{"formula": "ordered Mg0.5Zn0.5O", "sg": "#187", "xc": "rigid-ion Morse (force field)", "atomic volume [A^3/atom]": 11.0}
{"formula": "KMgPO4", "sg": "#14", "xc": "r2SCAN meta-GGA", "atomic volume [A^3/atom]": 14.8}
{"formula": "TaMo6", "sg": "#166", "case": "+1% biaxial strain in the (0001) plane", "xc": "HSE06 hybrid DFT", "atomic volume [A^3/atom]": 15.9}
{"formula": "Ti2Co", "sg": "#227", "xc": "r2SCAN meta-GGA", "atomic volume [A^3/atom]": 14.6}
{"formula": "Ca3NbN3", "sg": "#63", "xc": "r2SCAN meta-GGA", "atomic volume [A^3/atom]": 17.1}
{"formula": "Al5N2P3", "sg": "R3m", "case": "-1.6% uniaxial strain along [11-20]", "xc": "r2SCAN meta-GGA", "atomic volume [A^3/atom]": 16.0}
{"formula": "Y2Pt3Sn5", "sg": "#72", "xc": "r2SCAN meta-GGA", "atomic volume [A^3/atom]": 22.8}
{"formula": "AlSiS", "sg": "#166", "xc": "rev-vdW-DF2", "atomic volume [A^3/atom]": 21.6}
{"formula": "Al3As2Sb", "sg": "#119", "case": "-3% biaxial strain in the (001) plane", "xc": "GGA-PBEsol", "atomic volume [A^3/atom]": 24.1}
{"formula": "CdSb2S4", "sg": "#166", "xc": "HSE06+D3", "atomic volume [A^3/atom]": 23.2}
{"formula": "In5GaP5As", "sg": "#156", "case": "+2% biaxial strain in the (11-20) plane", "xc": "GFN1-xTB (tight binding)", "atomic volume [A^3/atom]": 26.5}
{"formula": "V4Ni5", "sg": "#139", "xc": "r2SCAN meta-GGA", "atomic volume [A^3/atom]": 11.6}
{"formula": "ZrTiPt2Si2", "sg": "P-4m2", "xc": "PET-OMat-S (machine-learned potential)", "atomic volume [A^3/atom]": 18.1}
{"formula": "ordered Sr2AsCl0.5Br0.5", "sg": "#2", "case": "at 6 GPa", "xc": "HSE06 hybrid DFT", "atomic volume [A^3/atom]": 27.8}
{"formula": "C4H6B12Cs2I12N2", "sg": "#12", "xc": "r2SCAN+rVV10", "atomic volume [A^3/atom]": 23.2}
{"formula": "ordered Al0.5Ga0.5", "sg": "#166", "xc": "vdW-DF3-opt2", "atomic volume [A^3/atom]": 17.3}
{"formula": "Fe7GaAl4", "sg": "#164", "xc": "r2SCAN meta-GGA", "atomic volume [A^3/atom]": 12.6}
{"formula": "ScTiAl6", "sg": "#123", "xc": "AM05", "atomic volume [A^3/atom]": 16.1}
{"formula": "HfNb5", "sg": "#65", "xc": "r2SCAN meta-GGA", "atomic volume [A^3/atom]": 18.7}
{"formula": "kesterite Cu2ZnGeS4", "case": "-2% uniaxial strain along [110]", "xc": "GGA-PBEsol", "atomic volume [A^3/atom]": 18.2}
{"formula": "Ca2Rh2In3Sn", "sg": "#8", "xc": "r2SCAN meta-GGA", "atomic volume [A^3/atom]": 22.2}
{"formula": "FrBe4As3", "sg": "P4/mmm", "xc": "r2SCAN meta-GGA", "atomic volume [A^3/atom]": 19.3}
{"formula": "AlB4N5", "sg": "#119", "case": "-1.5% biaxial strain in the (100) plane", "xc": "GGA-PBEsol", "atomic volume [A^3/atom]": 6.5}
{"formula": "Nb5Mo4Pt", "sg": "#123", "xc": "r2SCAN meta-GGA", "atomic volume [A^3/atom]": 16.7}
{"formula": "Cs4Li3AgTi2Te8", "sg": "#5", "case": "-2% biaxial strain in the (001) plane", "xc": "r2SCAN meta-GGA", "atomic volume [A^3/atom]": 36.3}
{"formula": "TiV2Ru", "sg": "#71", "xc": "r2SCAN meta-GGA", "atomic volume [A^3/atom]": 13.9}
{"formula": "ordered Ga0.5Al0.5BN2", "sg": "#160", "case": "-1% biaxial strain in the (0001) plane", "xc": "LAK", "atomic volume [A^3/atom]": 8.4}
{"formula": "C6H8Cl2N2O2Zn", "sg": "#7", "xc": "r2SCAN+rVV10", "atomic volume [A^3/atom]": 11.4, "measured": "volume 12.05 Å³/atom (296 K, diffraction)"}
{"formula": "NaLaHf2O6", "sg": "#146", "xc": "HSE12s", "atomic volume [A^3/atom]": 13.2}
{"formula": "ordered PdI1.5Br0.5", "sg": "#2", "xc": "r2SCAN meta-GGA", "atomic volume [A^3/atom]": 32.7}
{"formula": "Na3TlLa3YSe8", "sg": "R-3m", "xc": "r2SCAN+rVV10", "atomic volume [A^3/atom]": 28.3}
{"formula": "TiSOCl6", "sg": "#2", "case": "at 2 GPa", "xc": "PET-OMAD-S+D3(BJ) (machine-learned potential)", "atomic volume [A^3/atom]": 20.3}